Computed values

With r²SCANh, we obtain for Ca7AlMo8O32 (P1) a calculated band gap Eg of 1.08 eV. With HISS+SOC, we obtain for Ir₂Ru (Immm) a calculated band gap Eg of 0.00 eV. Calculations on Cs₃RbCu₂P₂ (Pm) with DD-RSH-CAM yield a calculated band gap Eg of 2.01 eV. Calculations on the (001) surface of PbF3 (Fm-3m) (18.0 Å film) with DFT (LDA) yield a calculated band gap Eg of 2.24 eV. Calculations on chalcopyrite AgInS2 (I-42d) (on the r2SCAN structure) with mTASK yield a calculated band gap Eg of 1.89 eV. As measured, AgInS2 (I-42d) has a band gap of 1.87 eV (300 K). With DFT-HSE06, we obtain for RbU2O5F (P4/mmm) a calculated band gap Eg of 3.78 eV. With r²SCANh, we obtain for Zn2SiO4 (R-3) a calculated band gap Eg of 4.48 eV. As measured, it has a band gap of 5.4 eV (willemite). With DFT-r2SCAN, we obtain for Ba₂CaTe₃ (P3̄m1) a calculated band gap Eg of 1.88 eV. Calculations on LaCuMg2Se4 (Cmcm) with DFT-HSE06 yield a calculated band gap Eg of 1.70 eV. With DFT-HSE06, we obtain for Ge(SeO₃)₂ (Pa3̄) a calculated band gap Eg of 5.24 eV. Experimentally, Ge(SeO3)2 (P21/c) has a band gap of 5.27 eV (powder, optical diffuse reflectance). With DFT-HSE06, we obtain for Sr₂FeOsO₆ (Fm3̄m) a calculated band gap Eg of 1.79 eV. Calculations on ScPaCl₆ (C2/m) with r²SCAN+rVV10 yield a calculated band gap Eg of 0.24 eV. Calculations on ZrCoP (P2₁/m) with DFT-HSE06 yield a calculated band gap Eg of 0.00 eV. Calculations on Mg2In2Se5 (P-3m1) with HSE06+D3 yield a calculated band gap Eg of 1.60 eV. Calculations on ScBiO₃ (R3̄) (at 2 GPa) with r²SCANh yield a calculated band gap Eg of 3.40 eV. With DFT-HSE06, we obtain for BiNi₂Te₂ (P6₃/mmc) a calculated band gap Eg of 0.00 eV. With r²SCAN+D3(BJ), we obtain for β-InSe (P6₃/mmc) (+2% uniaxial strain along [0001], other dimensions held) a calculated band gap Eg of 0.99 eV. Experiment gives unstrained InSe (P63/mmc) a band gap of 1.28 eV. With DFT-r2SCAN, we obtain for Bi₃InO₇ (C222₁) a calculated band gap Eg of 0.22 eV. Calculations on SrCaTi₂O₆ (Cmcm) with DFT-HSE06 yield a calculated band gap Eg of 3.58 eV. With DFT-PBEsol, we obtain for half-Heusler ScPtSb (-2% biaxial strain in the (110) plane) a calculated band gap Eg of 0.54 eV. With DFT-HSE06, we obtain for alpha′-Ag₃In (Pm3̄m) (+1.12% shear strain between [001] and [110]) a calculated band gap Eg of 0.00 eV. With r²SCAN+rVV10, we obtain for LiTaCoIn (F4̄3m) a calculated band gap Eg of 1.10 eV. With DFT-HSE06, we obtain for Fr₃RbCu₄ (Pmmm) (-0.5% biaxial strain in the (001) plane) a calculated band gap Eg of 0.00 eV. Calculations on Ge3MoSe6 (P-1) with r²SCAN+rVV10 yield a calculated band gap Eg of 0.16 eV. Calculations on V₂Pt₂S₆TeSe (P1) (spins ferromagnetic) with HSE06+D3(BJ) yield a calculated band gap Eg of 0.00 eV. Calculations on Mg₂Zn₂SeS₃ (C2) with DFT-HSE06 yield a calculated band gap Eg of 3.64 eV. With DFT-HSE06, we obtain for YZn₂Ga (Amm2) a calculated band gap Eg of 0.00 eV. With DFT-HSE06, we obtain for Li₂SrSiS₄ (I4̄2m) a calculated band gap Eg of 3.78 eV. In the lab, it shows a band gap of 3.94 eV (tetragonal). Calculations on BaYMn₂O₅ (P4/mmm) with DFT-HSE06 yield a calculated band gap Eg of 0.00 eV. Calculations on BaSrAu₄Ag₂Zn₄ (C2/m) with TM yield a calculated band gap Eg of 0.00 eV. Calculations on Mg4ZnSeTe4 (I-4m2) with r²SCANh yield a calculated band gap Eg of 2.95 eV. With GW (G₀W₀@r²SCAN), we obtain for NaScS₂ (R3̄m) (on the lattice of NaAlS2) a calculated band gap Eg of 2.75 eV.